Q: What does r2SCAN meta-GGA give for PdZr4P (space group P4/mcc)?
A: The formation enthalpy is -0.79 eV per atom.

Task: estimate the DFT-LDA result for Ga2PAs (space group R-3m).
Answer: mean density of states in a window of roughly ±0.2 eV centred on EF 0.456 states/eV per atom and Fermi-surface average of vF 8.437 10⁵ m/s

Q: What does r2SCAN meta-GGA give for Ac2YLaO6 (space group P2_1/c)?
A: The crystallographic density Dx is 7.57 g/cm^3, the decomposition energy (negative if stable) is 41 meV atom⁻¹ and the atomization energy per atom is 6.87 eV per atom.

Q: What does r2SCAN+rVV10 give for Au3Nd3Sb4 (space group I-43d)?
A: The elastic shear modulus is 45.1 GPa and the tensile modulus is 115 GPa.

Task: estimate the DFT (PBE) result for Ir5Mn3Nb2 (space group P4/m).
Answer: max. atomic moment 3.08 μB, saturation magnetisation μ_0M_s 0.00 T, magnitude of the spin polarisation of the Fermi-level density of states 0.0 % and magnetic energy difference ΔE = E_other − EFM (lowest-energy other order) -303 meV per magnetic atom

Task: estimate the r2SCAN meta-GGA result for hcp Mg.
Answer: volume 22.6 Å³/atom
In the lab, it shows a volume of 23.79 Å³/atom (diffraction).

Q: What does a hybrid's calculation of manganese's light (HSE06 ΔSCF on r2SCAN+U's structure, scaled to measurement) give for Ca3TeO6 (space group P2_1/c) (ion: Mn2+)?
A: The Mn²⁺ emission energy is 2.13 eV.

Q: What does r2SCAN meta-GGA give for NaAuSb (space group P63/mmc) (remark: the magnetic order is undecided)?
A: The net spin moment is 0.16 μ_B/atom.

Q: What does r2SCAN+rVV10 give for Tl4CO3Cl2 (space group Amm2)?
A: The crystallographic density Dx is 7.07 g/cm^3, the decomposition energy (negative if stable) is 33 meV atom⁻¹ and the atomization energy per atom is 4.03 eV per atom.

Task: estimate the HSE06 hybrid DFT result for SnPtBr4Cl2 (space group P1).
Answer: calculated minimum direct energy gap 1.99 eV

Task: estimate the DFT (PBE) result for elpasolite CuNaK2F6.
Answer: formation enthalpy -2.31 eV per atom

Q: What does a calculation of effective masses (r2SCAN on HSE06's structure, without spin-orbit coupling) give for ThPb2O4 (space group P-3m1)?
A: The averaged hole mass from the r2SCAN meta-GGA is 2.43 m₀, the DOS effective mass of electrons mde is 0.59 m₀, the electron effective mass in the lightest direction is 0.42 m₀, the m*e along the heaviest axis is 0.60 m₀, the energy of the next band above the CBM at the same k-point, relative to the CBM is 2.75 eV and the hole DOS mass is 9.50 m₀.

Q: What does r2SCAN meta-GGA give for Fe2MgAs (space group Cmcm) (remark: the magnetic order is undecided)?
A: The net spin moment is 1.30 μ_B/atom.

Task: estimate the r2SCAN meta-GGA result for YLaO2Te (space group P4/nmm).
Answer: volume 20.8 Å³/atom

Q: What does r2SCAN meta-GGA give for Ca4Fe2Ti2O11 (space group Cc)?
A: The crystallographic density Dx is 4.02 g/cm^3, the decomposition energy (negative if stable) is 13 meV atom⁻¹ and the atomization energy per atom is 6.02 eV per atom.

Q: What does SevenNet-0+D3(BJ) (machine-learned potential) give for a 2D slab of Bi3SbS2Te4 (space group Cm) (1 layer)?
A: The cleaving energy is 0.41 J/m^2.

Task: estimate the r2SCAN+D3(BJ) result for ordered In0.5Ga0.5S (space group P-6m2).
Answer: minimum optical phonon frequency ω_min at the Γ point (imaginary modes negative) 19.86 cm-1

Q: What does PET-OMat-S (machine-learned potential) give for LaMo2B2 (space group I4/mmm)?
A: The formation enthalpy is -0.10 eV per atom.

Q: What does HSE06 hybrid DFT give for Ruddlesden-Popper PbBa2O4 (space group I4/mmm)?
A: The calculated minimum direct energy gap is 3.11 eV.

Q: What does r2SCAN meta-GGA give for Au2InSb (space group P-6m2)?
A: The bulk resistivity × MFP, basal plane is 12.27 10⁻¹⁶ Ω m² and the (ρλ)_c is 15.67 10⁻¹⁶ Ω m².

Q: What does r2SCAN meta-GGA give for cubic AgCs2SbCl6?
A: The volume is 30.6 Å³/atom.
Experiment gives it a volume of 30.32 Å³/atom (213 K, diffraction).

Task: estimate the r2SCAN+rVV10 result for Bi2OS2 (space group P4/nmm).
Answer: hole effective mass in the heaviest direction 15.75 m₀, energy separation to the next band at the valence band maximum 0.14 eV, minimum energy separation to the next conduction band for states near the CBM 0.00 eV, smallest energy separation to the next band among states near the valence band maximum 0.00 eV and larger of the average electron and hole effective masses 0.25 m₀

Q: What does r2SCAN+rVV10 give for Bi2Ca (space group Cmcm)?
A: The net spin moment is 0.00 μ_B/atom.

Q: What does r2SCAN+rVV10 give for MoLiCsO4 (space group I-4)?
A: The lowest optical phonon frequency at Γ is 45 cm-1, the frequency of the highest optical mode at the Γ point (LO–TO splitting included) is 945 cm-1 and the average polar-mode frequency ⟨ω⟩ is 89 cm-1.

Task: estimate the r2SCAN+rVV10 result for Lu2Ba2S5 (space group Amm2).
Answer: crystallographic density Dx 5.46 g/cm^3, decomposition energy (negative if stable) 90 meV atom⁻¹ and atomization energy per atom 5.59 eV per atom

Task: estimate the r2SCAN meta-GGA result for MoLi2NF5 (space group P1).
Answer: max. atomic moment 0.75 μB, saturation magnetisation μ_0M_s 0.00 T and magnetic energy difference ΔE = E_other − EFM (lowest-energy other order) -62 meV per magnetic atom

Task: estimate the DFT (PBE) result for Co2IrMo (space group P4/mmm) (on the lattice of TaIrCo2).
Answer: net spin moment 0.22 μ_B/atom

Task: estimate the DFT (PBE) result for ZnKAs (space group P6_3/mmc) (+1.5% uniaxial strain along [0001]).
Answer: calculated E_gap 0.41 eV

Q: What does PET-OMAD-S (machine-learned potential) give for CdY (space group Pm-3m)?
A: The B0 is 58 GPa.

Task: estimate the DFT (PBE) result for Cu3P (space group P6_3/mmc).
Answer: mean density of states in a window of roughly ±0.2 eV centred on EF 0.076 states/eV per atom

Task: estimate the PET-OMAD-S (machine-learned potential) result for rock-salt ZnO (space group Fm-3m) (at 6 GPa).
Answer: G_Hill 80.65 GPa, isotropic Young's modulus in the Voigt–Reuss–Hill (VRH) scheme 215.7 GPa, C11 308.4 GPa, C12 176.9 GPa, C44 92.49 GPa and Poisson's ratio νH in the Hill approximation 0.337
Measurements on ZnO (P63mc) at ambient pressure find a shear modulus of 45.5 GPa (single crystal, 298 K), a Young's modulus of 123 GPa (298 K, isotropic average from single-crystal elastic constants) and a Poisson's ratio of 0.358 (single crystal).

Q: What does PBEsol+U give for half-Heusler ZnLiAs (at 16 GPa)?
A: The calculated E_gap is 0.68 eV.
When ZnLiAs (F-43m) at ambient pressure is measured, the band gap is 1.51 eV.